DFT results

* α-cristobalite germanium dioxide: DFT-r2SCAN average energy of the polar longitudinal-optic modes 69 meV
* ordered Zr₀.₂₅Ti₀.₇₅Si₀.₇₅Ge₀.₂₅ (Pm): PET-MAD-S 1.6 (machine-learned potential) heat of formation -0.78 eV/atom
* Hf₂CuBi (P2₁/m): DFT-r2SCAN ρλ product along the least favorable axis 53.1 ×10⁻¹⁶ Ω m²
* Fr2Na3Br2Cl3 (Cm): DFT-r2SCAN crystallographic density D_x 3.911 g cm⁻³, average nearest-neighbor distance ⟨d_NN⟩ 2.955 Å, a 15.69 Å, lattice constant b 4.606 Å, c-axis lattice parameter 11.13 Å, angle β between the conventional lattice vectors a and c 124.5 °
* Li₅Pt₂H₉ (I4/mcm): r2SCAN + spin-orbit coupling (remark: The undoped crystal's own electrons and holes change the coefficient by 10 μV/K or more up to 10¹⁹ per cm³ at 300 K, up to 10²⁰ at 600 K and up to 10²⁰ at 900 K, and the second set's often at heavier doping and lower temperature too. Those values, of which some even have their sign reversed, hang on the gap, and on giving electrons and holes the same relaxation time. r2SCAN usually makes a gap too narrow. HSE06 gives these bands a gap of 0.78 eV) undoped electrical conductivity over relaxation time at 300 K 0.071 ×10¹⁸ per Ω m s, undoped electrical conductivity over relaxation time at 600 K 0.89 ×10¹⁸ per Ω m s, undoped electrical conductivity over relaxation time at 900 K 2.6 ×10¹⁸ per Ω m s
* BiGaGeO₅ (C2/c): DFT-r2SCAN Ga quadrupolar coupling constant C_Q (absolute value) 46.9 MHz, highest Ga NQR frequency 24.6 MHz, principal component of the electric field gradient at the germanium site -4.31 ×10²¹ V/m², asymmetry parameter of the electric field gradient at Ge 0.98, Ge quadrupolar coupling constant C_Q (absolute value) 20.4 MHz, highest Ge NQR frequency 3.12 MHz
* RbTlS (P3m1): r2SCAN+rVV10 principal component of the electric field gradient at the sulfur site -2.30 ×10²¹ V/m², asymmetry parameter of the electric field gradient at S 0.00, S quadrupolar coupling constant C_Q (absolute value) 3.85 MHz, highest S NQR frequency 1.93 MHz
* NaGeTaO5 (C2/c): DFT-r2SCAN principal component of the electric field gradient at the sodium site 1.28 ×10²¹ V/m², asymmetry parameter of the electric field gradient at Na 0.51, Na quadrupolar coupling constant C_Q (absolute value) 3.22 MHz, highest Na NQR frequency 1.68 MHz, principal component of the electric field gradient at the germanium site -1.91 ×10²¹ V/m², asymmetry parameter of the electric field gradient at Ge 0.76
* HfZnBi (I4/mmm), +3% shear strain between [110] and [001]: vdW-DF calculated E_g 0.00 eV
* CaAgSb (P6₃mc): DFT-r2SCAN ordinary index of refraction n_o (E ⊥ c) 3.711, refractive index n_c (E ∥ c) 3.690
* NbFeIrAl (F4̄3m): DFT-r2SCAN magnetization M 0.00 Bohr magnetons per atom
* potassium lanthanum sulfide (P6₃/mmc): r2SCAN+rVV10 energy separation between the two highest valence bands 0.00 eV
* BaCoNiP₂ (I4̄m2): DFT-r2SCAN 5d-projected local density of states at the Fermi level per eV per barium atom 0.45, 3d-projected local density of states at the Fermi level per eV per cobalt atom 0.91, 3d-projected local density of states at the Fermi level per eV per nickel atom 0.63, 3p-projected local density of states at the Fermi level per eV per phosphorus atom 0.43
* CrCo5Ir6 (Immm), 193Ir Mössbauer spectrum: DFT-r2SCAN mean IS (vs. metallic Ir) 0.65 mm/s
* Tl2Tm2PaS6 (C2/m): r2SCAN+rVV10 shifted to the HSE06 gap (remark: 4f levels left out) calculated absorption onset energy minus bandgap 0.05 eV, direct absorption edge (α = 10 μm⁻¹) 4.56 eV, linear absorption coefficient (direct transitions, 589 nm) 3.0 per μm, ideal solar cell efficiency for a 0.5 μm thick absorber with direct absorption only 17.8 %
* C16H15N3S2 (P-1): r2SCAN + spin-orbit coupling valence-band spin splitting Δ_v 0.00 meV, VB spin-splitting coefficient α 0.00 eV Å, spin-splitting energy ΔE (CB) 0.00 meV, CB spin-splitting coefficient α 0.00 eV Å
* ordered ZnAl₀.₅Ga₀.₅PO (Pc): r2SCAN0 calculated E_g 3.08 eV
* Mo2PtS6 (C2/m): r2SCAN+rVV10 lowest Γ-point phonon frequency excluding acoustic modes (imaginary reported as negative) 91.27 cm^-1
* zinc-blende beryllium sulfide: Boltzmann equation in r2SCAN off-diagonal share of κ_lat at 300 K with the r2SCAN meta-GGA 0.50 %, κ_L,max/κ_L,min at 300 K (r2SCAN, BTE) 1.00, r2SCAN BTE phonon thermal conductivity κ_ph in the direction of poorest heat conduction at 300 K 149.82 W/m·K, mode-averaged phonon linewidth normalized by frequency at 300 K with the r2SCAN meta-GGA 0.3 %, mean κ_lat at T = 300 K obtained by solving the phonon Boltzmann equation with r2SCAN force constants 149.82 W/m·K
* BaPtAl₉ (P6₃/mmc): DFT-r2SCAN C11 110 GPa, C12 47.7 GPa, C13 54.2 GPa, C33 189 GPa, C44 53.0 GPa
* TiAl₂ (Cmmm): MACE-MPA-0 (machine-learned potential) V/N 15.8 Å^3/atom; vs experiment: volume = 16.09 Å³/atom (diffraction)
* Sr₂PbCdCl₈ (P2/m): r2SCAN+rVV10 electron band mass 1.00 m₀
* Hf8Rh2AgAu (I4/mmm): DFT-PBEsol V/N 19.1 Å^3/atom
* Hf₂MoRu (P4/mmm): DFT-r2SCAN heat of formation -0.39 eV/atom